First-principles data

formula	space group	system	method	remark	highest phonon wavenumber at q = 0 (without LO–TO splitting) [1/cm]	measured
Pb5S4Te	R-3m	+1% biaxial strain in the (11-20) plane	PET-OMat-S (machine-learned potential)	without LO-TO splitting	221	-
ZnAl2SnO6	P-3m1	-	rev-vdW-DF2	without LO-TO splitting	860	-
triclinic ordered CuIn₀.₅Al₀.₅S₀.₅Se₁.₅	P1	-	DFT (PBEsol)	without LO-TO splitting	398	-
Ba2AgCu	P21/m	-	DFT (PBEsol)	without LO-TO splitting	127	-
rhombohedral Na₄BaP₂	R3̄m	-	PET-MAD-S 1.6 (machine-learned potential)	without LO-TO splitting	254	-
SnSe2	I-42d	-4.5% uniaxial strain along [110]	DFT (PBEsol)	doubtful: it relaxed to a cell whose proportions differ from the given one's by over 8%; without LO-TO splitting	237	-
antiperovskite Mn3NiN	Pm-3m	-	DFT (r2SCAN)	has imaginary modes; without LO-TO splitting	668	-
tetragonal ScZr₂Zn₃	P4/mmm	-	PET-MAD-S 1.6 (machine-learned potential)	without LO-TO splitting	207	-
rhombohedral SrCu₄As₂	R3̄m	-	DFT (r2SCAN)	has imaginary modes; without LO-TO splitting	202	-
SnGeSi6	Pmm2	+4.5% shear strain between [010] and [001]	hybrid DFT (HSE06)	without LO-TO splitting	501	-
thoreaulite (SnTa₂O₆)	-	-	DFT (r2SCAN)	without LO-TO splitting	918	-
trigonal Ge₂Sb₂S₅	P3̄m1	-	r2SCAN+rVV10	without LO-TO splitting	300	-
monoclinic CoTlSi	P2₁/m	-	MACE-MPA-0 (machine-learned potential)	without LO-TO splitting	325	-
YZrO3	C2	-	DFT (r2SCAN)	without LO-TO splitting	622	-
double perovskite Cs2NaFeCl6	Fm-3m	-	PBE+D3	without LO-TO splitting	280	highest zone-centre phonon 299.7 cm⁻¹ (single crystal, 110 K, polarised Raman scattering)
rhombohedral InAlS₃	R3c	ε_[0001] = -1.5%, uniaxial	DFT (r2SCAN)	without LO-TO splitting	375	-